Simulation summary

At the r²SCAN with spin–orbit coupling level, RbMnRuCl6 (P312) shows a magnetic anisotropy constant of 0.37 MJ/m³, a magnetic anisotropy energy of 0.30 meV per magnetic atom and a spin magnetisation of 0.18 T. According to r²SCAN+D3(BJ)-ATM, the (110) ZrTiAg surface (P4/nmm) (9.8 Å film) has a work function of 4.11 eV. According to r2SCAN meta-GGA, Ca<sub>2</sub>Y (P-3m1) has a volume of 39.3 Å³ per atom. At the r2SCAN meta-GGA level, Hf<sub>4</sub>Ni (Ibam) shows a density of states within about 0.2 eV of the Fermi level of 0.760 states/eV per atom. According to r2SCAN meta-GGA, Li(C<sub>2</sub>H<sub>3</sub>N)(BF<sub>4</sub>) (P2<sub>1</sub>/c) has an energy of formation of -1.60 eV per atom. According to r²SCAN+rVV10, KLa<sub>2</sub>AgS<sub>4</sub> (Cmcm) has an electrons per atom (filled shells, K 3p) of 6.0, a band centre from the valence band top (filled shells, K 3p) of -13.02 eV, an electrons per atom (filled shells, Ag 4d) of 9.8, a band centre from the valence band top (filled shells, Ag 4d) of -3.46 eV, an electrons per atom (filled shells, La 5d) of 1.8 and an electrons per atom (filled shells, La 4f) of 0.2. At the r²SCAN+rVV10 level, Fd-3m TiW(100) [bcc (100)] on top of Cmcm TiSi<sub>2</sub>(010) shows a work of separation of 4.14 J/m² and a shortest distance across of 2.44 Å. At the r2SCAN meta-GGA level, SrSiN2 (I-42d) shows a shear modulus of 76.5 GPa, a Young's modulus of 195 GPa, a Poisson ratio of 0.28, a density of 4.54 g/cm³, a hydrostatic bulk modulus of 139 GPa and a universal anisotropy index of 1.1. At the r²SCAN with HSE06 band edges level, Vac<sub>P</sub> in PtSi<sub>3</sub>P<sub>2</sub> (P1) (site 1a at 0.94 0.56 0.6) shows a zero phonon line (hole capture at charge -1) of 0.56 eV, a relaxation energy (hole capture at charge -1) of 0.21 eV, a mean phonon energy (hole capture at charge -1) of 24 meV, a lower bound on the Huang Rhys factor (hole capture at charge -1) of 8.9, a classical barrier to nonradiative capture (hole capture at charge -1) of 0.14 eV and an emission peak if radiative (hole capture at charge -1) of 0.35 eV. At the r2SCAN meta-GGA level, schreibersite (Fe<sub>2</sub>NiP) shows a smallest cell that fits diamond(001) within 2% of 82 Å² and a strain at the best simple match to diamond(001) of 19.2 %. At the r2SCAN meta-GGA level, Vac<sub>Cu</sub><sup>0</sup> in CuCdAlTe<sub>3</sub> (Cm) (Cu-rich) shows a defect formation energy of 0.19 eV. At the r²SCAN+rVV10 level, P4/mbm Mo<sub>3</sub>B<sub>2</sub>(100) on top of P-3m1 BaMg<sub>2</sub>As<sub>2</sub>(10-11) (remark: this method failed a lab check: work of separation) shows a work of separation of 1.64 J/m². At the PET-MAD-S 1.6 (machine-learned potential) level, V2W (P-3m1) shows a lowest optical phonon at the zone centre (negative if imaginary) of 180.5 cm⁻¹. At the r²SCAN+U level, NiMn<sub>7</sub>(PO<sub>4</sub>)<sub>12</sub> (P1) shows a site moments (Ni) of 1.03 μB. At the r²SCAN+rVV10 level, LiGeTe<sub>2</sub> (R-3m) shows a density of 5.66 g/cm³, an energy above competing phases of 78 meV/atom, a cohesive energy of 3.08 eV/atom and a states at Fermi level of 0.29 per eV per atom. When LiGeTe2 (triclinic) is measured, the density is 4.9 g/cm³ (X-ray density). At the r²SCAN+rVV10 level, C16H19NO3S (P1) shows an energy above hull of 169 meV/atom, a cohesive energy of 4.80 eV/atom and a density of 1.41 g/cm³. At the r2SCAN meta-GGA level, Ag<sub>8</sub>V<sub>7</sub>TcF<sub>48</sub> (P-1) (remark: the magnetic order is undecided) shows a largest atomic moment of 1.19 μB, a magnetisation of 0.03 T and a lead of parallel spins over the best other order of 0.0 meV per magnetic atom. According to r2SCAN meta-GGA, Ca<sub>2</sub>GeB<sub>2</sub>O<sub>7</sub> (P-42<sub>1</sub>m) (remark: signs depend on the cell's orientation) has a piezoelectric strain coefficient (d14) of -0.8 pC/N and a piezoelectric strain coefficient (d36) of -0.3 pC/N. At the r²SCAN+rVV10 level, Rb2MnSnS4 (I-4) shows a Neel temperature of 13 K, a mean field temperature of 24 K, a Curie Weiss temperature of -60 K, a magnon bandwidth of 4.3 meV, a fastest magnon speed of 2.8 km/s and a slowest magnon speed of 0.93 km/s. According to r2SCAN meta-GGA, ZrTiMn<sub>2</sub>Co<sub>2</sub> (Imm2) (1 + 1 superlattice) (remark: doubtful: it relaxed to a cell whose proportions differ from the given one's by over 8%) has an energy of formation of -0.28 eV per atom. According to r²SCAN+U, SrAg<sub>2</sub>FeF<sub>8</sub> (P2/m) has a field gradient Vzz (Fe) of 4.44 ×10²¹ V/m² and a field gradient's asymmetry (Fe) of 0.29. At the r2SCAN meta-GGA level, Pd<sub>3</sub>GeAs (Pmc2<sub>1</sub>) shows a mean Bader basin volume (Pd) of 17.6 Å³, a mean Bader basin volume (Ge) of 15.1 Å³ and a mean Bader basin volume (As) of 20.5 Å³. At the r²SCAN+rVV10 level, EuTiO<sub>3</sub> (Pm-3m) shows a theoretical band gap of 0.00 eV. According to RS-DDH, tetradymite (Bi<sub>2</sub>Te<sub>2</sub>S) has a theoretical widest gap near the Fermi level of 0.570 eV and a theoretical gap between filled and empty levels of 0.570 eV. In the lab, it shows a band gap of 0.22 eV (polycrystal, from the Seebeck coefficient against temperature).